First-principles data

Q: What does DFT (r2SCAN) give for Ba6RhAu2S [R3]?
A: The formation energy is -0.81 eV per atom.

Task: estimate the DFT (r2SCAN) result for CrB-type YGe [Cmcm].
Answer: formation energy -1.00 eV per atom

Q: What does DFT (r2SCAN) give for La4Al2O9 [P2_1/c]?
A: The formation energy is -3.62 eV per atom.

Q: What does vdW-DF2 give for LaTlS2 [R3m]?
A: The formation energy is -1.77 eV per atom.

Q: What does DFT (LDA) give for ZrIr2Zn [P4/mmm]?
A: The formation energy is -0.67 eV per atom.

Task: estimate the RPA@r²SCAN result for LaAuSn [F-43m].
Answer: formation energy -0.87 eV per atom

Task: estimate the revTPSS result for Nb2MnIn [P4/mmm] (remark: doubtful: it includes the strain energy of another functional's geometry).
Answer: formation energy -0.02 eV per atom

Task: estimate the DFT (r2SCAN) result for Ce2NiSe4 [P2_1/m].
Answer: formation energy -1.63 eV per atom

Task: estimate the r²SCAN+rVV10 result for InPSe2S2 [P-4].
Answer: formation energy -0.41 eV per atom

Task: estimate the DFT (r2SCAN) result for Ba2Ca3Al3Ge4 [P-62m].
Answer: formation energy -0.60 eV per atom

Task: estimate the DFT (r2SCAN) result for BeIn2S4 [I-42m].
Answer: formation energy -0.88 eV per atom

Q: What does PET-MAD-S 1.6 (machine-learned potential) give for SbAs3S4Te2 [Cm]?
A: The formation energy is -0.04 eV per atom.

Q: What does SevenNet-0 (machine-learned potential) give for Sc2ZnAl [Pmma]?
A: The formation energy is -0.45 eV per atom.

Q: What does DFT (r2SCAN) give for RhPtGe [F-43m]?
A: The formation energy is -0.51 eV per atom.

Q: What does r²SCANh give for chalcostibite copper antimony disulfide?
A: The formation energy is -0.34 eV per atom.
In the lab, it shows a formation enthalpy of -126.9 kJ/mol (powder, 298 K, EMF with a Cu+ solid electrolyte).

Q: What does r²SCAN+D4 give for Cu3AgAl4O8 [R-3m]?
A: The formation energy is -2.28 eV per atom.